Calculated properties

compound  space group  system  functional  remark  result
α-triphosphorus pentanitride  C2/c, no. 15  V_N, 8f (0.13, 0.36, 0.19)  HSE06  further charges may be stable  transition level ε(+1/0) measured from the VBM 1.74 eV; transition level ε(+1/0) measured down from the CBM 3.32 eV; transition level ε(0/−1) measured from the VBM 2.40 eV; transition level ε(0/−1) measured down from the CBM 2.65 eV; transition level ε(−1/−2) measured from the VBM 4.37 eV; transition level ε(−1/−2) measured down from the CBM 0.69 eV
ordered Hf0.5Zr0.5VCN  C2/m, no. 12  -  r²SCAN  -  enthalpy of formation -1.1 eV per atom
A15 Mo3Pt  Pm-3n, no. 223  -  r²SCAN+rVV10  -  mean density of states in a window of roughly ±0.4 eV centred on EF 0.993 states/eV per atom
wolframite-type indium niobate  -  W_Nb  DD-RSH-CAM  -  transition level ε(+1/0) measured from the VBM 4.37 eV; transition level ε(+1/0) measured down from the CBM 1.58 eV; transition level ε(0/−1) measured from the VBM 4.94 eV; transition level ε(0/−1) measured down from the CBM 1.01 eV; transition level ε(−1/−2) measured from the VBM 5.64 eV; transition level ε(−1/−2) measured down from the CBM 0.31 eV
Sr2Ir2ZnGa  Ibam, no. 72  -  r²SCAN  -  V/N 22 Å^3/atom
MnZn6Al  P4/mmm, no. 123  -  r²SCAN  -  mean atoms-in-molecules (AIM) charge on Mn 0.46 e; mean atoms-in-molecules (AIM) charge on Zn -0.22 e; mean atoms-in-molecules (AIM) charge on Al 0.86 e
V2WNb2  R-3m, no. 166  -  SevenNet-l3i5 (machine-learned potential)  -  V/N 16 Å^3/atom
wurtzite AlN  P63mc  Li on Al's site next to interstitial H  HSE06  another spin is within 0.1 eV  total spin moment for q = +1 2 μB
calcium strontium orthosilicate  Pnma, no. 62  -  PBEsol ΔSCF, scaled to measurement  -  estimated E_abs (Ce³⁺, lowest 4f→5d) 3.26 eV
ordered Cu2ZnSi0.5Ge0.5S4  Pm, no. 6  -  r²SCAN+rVV10  -  enthalpy of formation -0.7 eV per atom
spinel CdAl2O4  Fd-3m  +1.5% shear strain between [110] and [001]  DD-PBE0  -  calculated bandgap energy 5.6 eV
ordered NiSb0.5P0.5  Pbcm, no. 57  -  r²SCAN+rVV10  -  total magnetic moment per atom 0.0 μB per atom
BaRh2B2  I4/mmm, no. 139  V_B migration, path: the easiest  r²SCAN on a learned potential's paths  -  migration barrier 3.39 eV
Pt3In on top of InAs(110)  -  -  r²SCAN  -  γ_int 0.53 J m⁻²
luzonite-type In3GaAs4  P-43m  at 300 K  r²SCAN+rVV10  -  median mean free path of heat-carrying phonons 280 nm; median group velocity of heat-carrying phonons 2.2 km s⁻¹; median τ of heat-carrying phonons 120 ps
Ge0.21875Si0.78125/Ge0.84375Si0.15625 on Si0.75Ge0.25(001)  -  -  HSE06 + spin-orbit coupling  -  Ec(Si0.15625Ge0.84375) - Ec(Si0.78125Ge0.21875) 0.292 eV; Ev(Si0.78125Ge0.21875) - Ev(Si0.15625Ge0.84375) -0.643 eV; calculated band gap of Ge0.21875Si0.78125 1.02 eV; calculated band gap of Ge0.84375Si0.15625 0.673 eV